DFT results

Compound; Space group; Case; Theory; Remark; net magnetic moment μ [μB per atom]; measured
ZnCoCr4O8; F-43m; -; r2SCAN+U; -; 0.00; -
Fe2Pt2Rh7; No. 2; -; r²SCAN; -; 0.00; -
F5Pd2Rb; No. 74; -; r²SCAN; -; 0.00; -
Mn2O5Y2; No. 63; -; r2SCAN+U; -; 0.00; -
Na4Ga3Si3O12Br; P-43n; -; r²SCAN; -; 0.00; -
HfO4S5Y2Zn4; No. 115; -; r²SCAN; -; 0.00; -
Ag5F7; No. 2; -; r²SCAN; -; 0.00; -
Li3SrMnN3; R-3; -; r²SCAN; -; 0.00; -
Br8Li6Ni; No. 225; -; r2SCAN+U; -; 0.00; -
SbTiV; No. 139; -; r²SCAN; -; 0.00; -
SrSe3; Aea2; -; r2SCAN+rVV10; -; 0.00; -
Ni6Pt5V; No. 71; -; r²SCAN; -; 0.29; -
Cs2UI6; P-3m1; -; r²SCAN; -; 0.22; -
BiPo3Te2; No. 164; -; r2SCAN+D4; -; 0.00; -
Cl4Cs2I2Nb; No. 139; -; r2SCAN+rVV10; -; 0.11; -
AgNi2Sb; No. 225; constrained to the Ni2CuSb lattice; SCAN; -; 0.00; -
C12H10CuN6S2; No. 15; -; r2SCAN+rVV10; -; 0.00; -
MoNb3O8; No. 8; -; r²SCAN; -; 0.19; -
cubic perovskite europium titanium oxide; -; -; r2SCAN+rVV10; -; 0.00; EuTiO3 (I4/mcm): saturation moment per atom 1.386 μB (powder, in a saturating field, 1.3 K, saturation magnetisation above 1.4 T)
BeHgSe2; No. 122; -; r²SCAN; -; 0.00; -
GdRh2Si2; No. 139; -; r²SCAN; -; 0.00; -
MnPbTi; No. 194; -; rev-vdW-DF2; doubtful; 0.75; -
Al4C4Zr; No. 164; -; r²SCAN; -; 0.00; -
Cr2MoV; No. 123; -; r²SCAN; -; 0.16; -